Simulation summary

When cubic TaCoIrCu (space group F-43m) is calculated with DFT (r2SCAN), the volume is 13.7 Å³/atom.
When rhombohedral AcMgPbI (space group R-3m) is calculated with r2SCAN+rVV10, the volume is 37.5 Å³/atom.
When hexagonal Ta2Co3Si (space group P6_3/mmc) is calculated with DFT (r2SCAN), the volume is 12.5 Å³/atom.
We ran mBEEF on orthorhombic CuAl5 (space group Pmmm) and found that its volume is 15.0 Å³/atom.
We ran hybrid DFT (HSE06) on YSc3Al4Pb4 (space group Cm) and found that its volume is 23.0 Å³/atom.
We ran MACE-MPA-0 (machine-learned potential) on monoclinic Mg2CdHgSe4 (space group Cm) and found that its volume is 28.9 Å³/atom.
We ran DFT-PBEsol on monoclinic MnAu3Ga (space group P2_1/m) (spins ferromagnetic) and found that its volume is 16.0 Å³/atom.
When rhombohedral Sc3Ni2 (space group R-3) is calculated with DFT (r2SCAN), the volume is 18.0 Å³/atom.
We ran DFT (r2SCAN) on trigonal CaRhO6Br (space group P312) and found that its volume is 12.4 Å³/atom.
When trigonal TaMoSi2C4 (space group P3m1) is calculated with HISS, the volume is 11.8 Å³/atom.
When rhombohedral ErAu3Al7 (space group R-3c) is calculated with DFT (r2SCAN), the volume is 17.7 Å³/atom. When ErAu3Al7 (R-3c) is measured, the volume is 17.59 Å³/atom (diffraction).
When orthorhombic BaAg3Sn (space group Fmm2) is calculated with SevenNet-0 (machine-learned potential) (remark: doubtful: it relaxed to a cell whose proportions differ from the given one's by over 8%), the volume is 26.7 Å³/atom.
When orthorhombic TaP (space group Cmcm) is calculated with AM05, the volume is 14.8 Å³/atom.
When rhombohedral TaWTi3C5 (space group R3m) is calculated with DFT-PBEsol, the volume is 10.2 Å³/atom.
When rhombohedral Be2CdZn2S5 (space group R3m) (at 4 GPa) is calculated with mBEEF (remark: doubtful: the cell isn't fully relaxed), the volume is 17.8 Å³/atom.
We ran DFT (r2SCAN) on KGaTiO4 (space group I-4) and found that its volume is 17.9 Å³/atom.
We ran r2SCAN+rVV10 on monoclinic K2CeCl6 (space group C2/m) and found that its volume is 29.5 Å³/atom.
We ran r2SCAN-L on tetragonal PdAu2In (space group I-4m2) and found that its volume is 17.9 Å³/atom.
We ran hybrid DFT (HSE06) on CaMgAsI (space group P-3m1) and found that its volume is 31.3 Å³/atom.
When Cs3Rb3Zn2O5 (space group Cm) is calculated with DFT (r2SCAN), the volume is 23.8 Å³/atom.
We ran DFT-PBEsol on rhombohedral In6WO12 (space group R-3) (+1.5% biaxial strain in the (0001) plane) and found that its volume is 12.5 Å³/atom. When unstrained In6WO12 (R-3) is measured, the volume is 12.19 Å³/atom (diffraction).
When monoclinic HfSnSe2Te2 (space group C2/m) is calculated with rVV10, the volume is 29.2 Å³/atom.
We ran DFT (r2SCAN) on hexagonal TiPdGe (space group P-62m) (+1.6% uniaxial strain along [0001]) and found that its volume is 15.6 Å³/atom. As measured, unstrained TiPdGe (P-62m) has a volume of 15.52 Å³/atom (293 K, diffraction).
When rhombohedral HgZn3SeTe3 (space group R3m) (at 3 GPa) is calculated with vdW-DF2, the volume is 30.3 Å³/atom.
When Ca3Ga4Al4 (space group Immm) is calculated with DFT (r2SCAN), the volume is 20.7 Å³/atom.
We ran DFT (r2SCAN) on rhombohedral Sc4PdPt2Zn (space group R-3m) and found that its volume is 17.9 Å³/atom.
When orthorhombic TiTa2O7 (space group Pnna) is calculated with r2SCAN+rVV10, the volume is 11.4 Å³/atom.
When hexagonal Sm3WO6(BO3) (space group P6_3) is calculated with DFT (r2SCAN), the volume is 12.5 Å³/atom.
We ran DFT (r2SCAN) on CaAgIn3 (space group P21/m) and found that its volume is 24.9 Å³/atom.
We ran DFT-PBEsol on tetragonal In3CuCl4 (space group I-42m) and found that its volume is 33.9 Å³/atom.
We ran DFT (r2SCAN) on tetragonal AgZnSbO4 (space group I-4) and found that its volume is 16.2 Å³/atom.
When orthorhombic Y2Rh2Zn (space group Immm) is calculated with PET-OMat-S (machine-learned potential), the volume is 20.1 Å³/atom.